Compound & Symmetry & System & Theory & Remark & Result & observed \\
\hline
Sn2PtMg6 & Immm & - & r²SCAN & - & platinum 5d density of states at the Fermi energy per eV per platinum atom 0.058; tin 5s density of states at the Fermi energy per eV per tin atom 0.053; tin 5p density of states at the Fermi energy per eV per tin atom 0.61 & - \\
MoSrS4 & I4_1/amd & +4.5% biaxial strain in the (001) plane & GLLB-SC & - & conduction-band effective mass 0.80 mₑ & - \\
HgAu2SiSe4 & Pmn2_1 & - & TPSS & doubtful: it includes the strain energy of another functional's geometry & ΔHf -0.12 eV per atom & - \\
HfZrO4 (hafnium zirconate) & Pc & La-for-Zr substitution complexed with a Mg-for-Hf substitution, an ordered alloy & HSE06 & the host may rearrange around La_Zr–Mg_Hf(+2); the host may rearrange around La_Zr(+2); the host may rearrange around Mg_Hf(+1); a lower state of Mg_Hf(+1) may be missing & association energy (Fermi level at the host's own trapped hole's level, positive means attraction) 1.05 eV & - \\
Ir2Rh3Mg & C2/m & - & r²SCAN & - & Drude plasma frequency 5.09 eV; root-mean-square Fermi velocity 3.90 ×10⁵ m/s; ρ0 × λ 8.71 ×10⁻¹⁶ Ω m²; smallest intraband plasma frequency 2.99 eV; ħω_p (max) 6.49 eV; ρλ product along the best axis 5.66 ×10⁻¹⁶ Ω m² & - \\
La4IrTe3 & P2/c & - & HSE06 & - & calculated E_gap 0.00 eV & - \\
HoRbSe4 & P4/nbm & - & HSE06 & 4f levels left out & calculated E_gap 1.21 eV & - \\
Ag2BaGeSe4 & I222 & - & r2SCAN+rVV10 & - & mass-specific isochoric heat capacity at 298 K 0.259 J/g·K & - \\
CoCN2 & P63/mmc & - & r²SCAN & - & mean-field critical temperature 462 K; speed of the fastest magnons 42 km/s & - \\
half-Heusler BiIrHf & - & n-type carriers & HSE06 + spin-orbit coupling & - & Seebeck coefficient S at T = 300 K and doping concentration 1e+18 cm⁻³ -73 μV K⁻¹; Seebeck coefficient S at T = 300 K and doping concentration 1e+19 cm⁻³ -58 μV K⁻¹ & - \\
GaAl3N4 & P6_3mc & - & G0W0+BSE & - & index of refraction n at a wavelength of 589 nm accounting for electron-hole attraction 2.138 & - \\
SnAu3P7 & P2_1/m & - & r²SCAN & - & G 50.6 GPa; Young's modulus of elasticity 129 GPa; Poisson coefficient 0.27; D_calc 7.19 g cm⁻³; incompressibility K 93.7 GPa; elastic anisotropy (universal index) 0.83 & - \\
Ti2Ga2O7 & P2_1/c & - & r²SCAN & - & bulk elastic modulus 87 GPa & - \\
BiCuO2 & P21/m & interstitial O, in the growth that favours it most & r2SCAN+rVV10 with HSE06 band edges & - & charge-state -1 formation energy (EF at the VB maximum) 1.88 eV; charge-state -2 formation energy (EF at the VB maximum) 3.03 eV & - \\
silica(001) [I-42d] on top of rhombohedral alumina(01-12) & - & - & r2SCAN+rVV10 with HSE06 band edges & - & VBO (film relative to the substrate) -0.855 eV; CBO (film relative to the substrate) -1.22 eV & - \\
BiMgSr2Sb & Cmc2_1 & Sb on the Bi site, in the growth that favours it most & r2SCAN+rVV10 with HSE06 band edges & - & energy of defect formation with the Fermi level at the gap centre -0.07 eV & - \\
RbCaF3 & Pm-3m & - & LAK & - & cell volume per atom 17.5 Å³/atom & volume 17.56 Å³/atom (diffraction) \\
FeGd6Cl10 & P-1 & - & r2SCAN+rVV10 & - & Bader partial charge averaged over Gd sites 1.64 e; Bader partial charge averaged over Fe sites -2.13 e; Bader partial charge averaged over Cl sites -0.77 e & - \\
Ta2HfP & Cmcm & - & r²SCAN & - & ΔHf -0.80 eV per atom & - \\
KHg2F8 & P-1 & - & r²SCAN & - & magnetic moment 0.00 μ_B/atom & - \\
olivine-type SnCa2S4 & - & at 300 K & r2SCAN+rVV10 & - & median mean free path (MFP) of heat-conducting phonons 64 nm; median heat-carrier speed 2.2 km/s; τ_median of heat-conducting phonons 23 ps & - \\
PbPdO2 (lead palladium oxide) & Imma & - & r2SCAN+rVV10 & - & cell volume per atom 14.9 Å³/atom & volume 15.05 Å³/atom (diffraction) \\
InBi2O4F & C2/m & - & r²SCAN & - & high-frequency dielectric constant 5.36; ionic contribution to the dielectric constant 31.8; refractive index (RI) 2.32; optical anisotropy Δn 0.148; normal-incidence reflectivity from ε∞ 0.158; electronic part of the polarisability (αel) 15.9 Å³ per formula unit & - \\
SnHgCu2Se3S & Cm & (110) surface plane, a half layer of Se termination above Hg & r²SCAN & - & workfunction 5.00 eV & - \\
ZnIrMgSi & P6_3mc & - & r²SCAN & - & iridium 5d density of states at the Fermi energy per eV per iridium atom 0.22; zinc 3d density of states at the Fermi energy per eV per zinc atom 0.005; silicon 3p density of states at the Fermi energy per eV per silicon atom 0.25 & - \\
cubic perovskite rubidium magnesium trifluoride & Pm-3m & at 600 K & r²SCAN & - & median mean free path (MFP) of heat-conducting phonons 3.2 nm; median heat-carrier speed 2.8 km/s; τ_median of heat-conducting phonons 1.5 ps & - \\
Co5NiAl6 & Cmmm & on the lattice of Ru5NiAl6 & r²SCAN & - & N(E) within ~0.4 eV of EF 0.512 states/eV per atom; spin polarisation of the electronic states near the Fermi level 1.98 %; maximum site-projected spin moment 0.913 Bohr magnetons & - \\
Mg2ScPd3 & P4/mmm & - & HSE06 & without LO-TO splitting & maximum zone-center phonon frequency (no LO-TO splitting) 313 cm^-1 & - \\
chalcopyrite CdSnP2 & I-42d & +2.25% shear strain between [001] and [100] & r²SCAN & - & strain-induced change in total energy 1.736 meV atom⁻¹; shear stress 0.969 GPa & - \\
C6N6O3 & P63/m & at 1 GPa & r2SCAN+D3(BJ) & - & lattice parameter a 8.903 angstrom; lattice parameter c 5.275 angstrom; D_calc 1.872 g cm⁻³; average nearest-neighbor distance 1.200 angstrom; shortest O–neighbor distance in the first coordination shell 1.227 angstrom; d_max from O to its first coordination shell 1.227 angstrom & - \\
Rh3Sc2Si & R-3m & - & r²SCAN & - & Rh–Si nearest-neighbor distance 2.43 angstrom; Sc–Rh nearest-neighbor distance 2.76 angstrom & - \\
HfKF5 & Immm & - & r2SCAN shifted to the HSE06 gap & - & n(0) 1.37; high-frequency dielectric constant 1.89; refractive index at a wavelength of 589 nm 1.38; long-wavelength birefringence 0.039; optical anisotropy Δn (589 nm) 0.041; Abbe no. 89 & - \\